formula	space group	case	functional	remark	result	experimental value
monoclinic Br₂S₂Sn₃	No. 12	-	DD-RSH-CAM with spin-orbit coupling	-	calculated VBM–CBM gap 1.4 eV	-
orthorhombic ordered Ta₀.₅Nb₀.₅W	No. 47	-	PBE	-	lowest optical phonon frequency at Γ (imaginary shown as negative) 138.6 cm^-1	-
hexagonal Cl₉SbTe	No. 173	-	HSE06	-	calculated minimum direct band gap 3.22 eV	-
HgPd2Se3	P-3m1	-	r²SCAN+rVV10	-	solar absorption efficiency of a flat surface 43 %; plasmonic quality factor −ε1/ε2 at 633 nm 0.00; reflectivity at 633 nm 57 %; light transmittance τv of a layer of thickness 10 nm under daylight illumination 19 %; reflectance difference between polarizations at 633 nm 2 points; average interband ε2 from 800 to 2500 nm 31.3	-
Ba2ZrTiO6	Fm-3m	-	HSE06	-	net magnetization 0.0 Bohr magnetons per atom	-
RaPdH3	I4/mmm	-	HSE06	-	net magnetization 0.0 Bohr magnetons per atom	-
trigonal Al₂Ti	No. 164	-	PBEsol	-	theoretical density 3.460 g cm⁻³; average nearest-neighbor distance 2.814 Å; unit cell dimension a 2.860 Å; c lattice constant 6.898 Å; mean distance d_avg of the 6 nearest atoms from the Ti site 2.814 Å	Al2Ti (I41/amd): density 3.512 g/cm³ (X-ray density)
tetragonal CHfSiV	No. 123	-	PET-OMat-S (machine-learned potential)	without LO-TO splitting	maximum zone-center phonon frequency (no LO-TO splitting) 504 cm^-1	-
orthorhombic B₅ReScW₃	No. 63	-	r²SCAN	-	theoretical density 13.21 g cm⁻³; atomisation energy per atom 7.16 eV per atom; density of states at the Fermi level 0.28 per eV per atom	-
trigonal Mo₂Ti	No. 164	-	MACE-MPA-0 (machine-learned potential)	-	lowest optical phonon frequency at Γ (imaginary shown as negative) 190.4 cm^-1	-
vacancy-ordered double perovskite cesium hexachlorostannate	-	+1% biaxial strain in the (001) plane	PBEsol	without LO-TO splitting	maximum zone-center phonon frequency (no LO-TO splitting) 295 cm^-1	unstrained Cs2SnCl6 (vacancy-ordered double perovskite, Fm-3m): highest zone-centre phonon 308 cm⁻¹ (powder, Raman spectroscopy)
AuZn	P63/mmc	-	PBE	-	net magnetization 0.0 Bohr magnetons per atom	-
orthorhombic ClHO₂Te	No. 19	-	r²SCAN+D4	-	volume 16 Å³ per atom	-
monoclinic I₂Te₂Th	No. 12	-	r²SCAN+rVV10	-	DOS effective mass of electrons mde 1.45 m_0; minimum directional electron effective mass 0.16 m_0; maximum directional electron effective mass 3.58 m_0; CB to CB+1 separation ΔE at the CBM k-point 0.80 eV; density of states effective mass of holes mdh 4.22 m_0; hole effective mass in the lightest direction 0.70 m_0	-
tetragonal MoN₃TiZr	No. 107	-	PET-OMAD-S (machine-learned potential)	-	lowest optical phonon frequency at Γ (imaginary shown as negative) 71.09 cm^-1	-
monoclinic Se₆Sn₂Ti	No. 12	nanosheet, 2 layers	PBE+D3(BJ)	-	cleaving energy 0.4 J m-2	-
cubic P₃Rh₈	No. 221	-	r²SCAN	-	theoretical density 9.46 g cm⁻³; decomposition energy ΔEd (compound minus competing phases) 239 meV atom⁻¹; atomisation energy per atom 5.33 eV per atom; density of states at the Fermi level 0.74 per eV per atom	-
orthorhombic Ba₂KScTe₄	No. 65	-	r²SCAN	-	theoretical density 4.61 g cm⁻³; decomposition energy ΔEd (compound minus competing phases) 74 meV atom⁻¹; atomisation energy per atom 3.98 eV per atom	-
YCl3	R-3c	-	HSE06	-	calculated VBM–CBM gap 5.9 eV	-
trigonal S₄Se₂Sn₃	No. 164	-	r²SCAN	-	enthalpy of formation -0.5 eV per atom	-
orthorhombic AsPdS	No. 31	-	PBEsol with the coupling to phonons	-	Sommerfeld coefficient 6.52 mJ/(mol K²)	-
Rb2BiS2F	P-3m1	-	r²SCAN+rVV10	-	enthalpy of formation -1.6 eV per atom	-
tetragonal ordered Cs₀.₅Li₀.₅Cl	No. 129	-	r²SCAN+rVV10	-	calculated VBM–CBM gap 5.9 eV	-
triclinic CaFe₃O₈Y	No. 1	-	r²SCAN	-	calculated minimum direct band gap 0.97 eV	-
tetragonal Ca₂Ge₃Ru₄Zn	No. 139	-	r²SCAN	-	enthalpy of formation -0.4 eV per atom	-
TiMoN	I-4m2	-	LDA	-	DOS within ~0.2 eV of EF 0.523 states/eV per atom	-
Ba2TaO3N	P4/nmm	-	PBE	-	theoretical density 7.39 g cm⁻³; decomposition energy ΔEd (compound minus competing phases) 43 meV atom⁻¹; atomisation energy per atom 6.18 eV per atom	-
rhombohedral As₂Sn₂Sr	No. 166	-	rev-vdW-DF2	-	net magnetization 0.0 Bohr magnetons per atom	-
Cs2Te3	Cmc21	-	DD-r²SCANH with spin-orbit coupling	-	offset of the lowest direct gap above the band gap computed with DD-r²SCANH 0.02 eV	-
tetragonal AlB₂N₂P	No. 119	-2.4% uniaxial strain along [100]	PBEsol	-	lowest optical phonon frequency at Γ (imaginary shown as negative) 276.8 cm^-1; direction-averaged lattice contribution to the thermal conductivity at room temperature 89.70 W m-1 K-1; phonon thermal conductivity perpendicular to the c-axis at room temperature 99.96 W m-1 K-1; Tr(κL)/3 at room temperature with zero isotopic mass variance 92.81 W m-1 K-1	-
orthorhombic In₂MoNbS₄	No. 25	wavelength: 633, thickness: 10	r²SCAN	-	b* (yellowness/blueness) 0.00; chroma √(a*² + b*²) 3; solar absorption efficiency of a flat surface 52 %; light transmittance τv of a layer of thickness 10 nm under daylight illumination 35 %; spectral bandwidth of optical hyperbolicity 1.00 eV; reflectance difference between polarizations at 633 nm 2 points	-
half-Heusler GeNiTi	-	-	r²SCAN	-	theoretical density 6.71 g cm⁻³; decomposition energy ΔEd (compound minus competing phases) -140 meV atom⁻¹; atomisation energy per atom 5.15 eV per atom	GeNiTi (NiTiSi type, Pnma): density 7.11 g/cm³ (293 K, X-ray density, X-ray diffraction)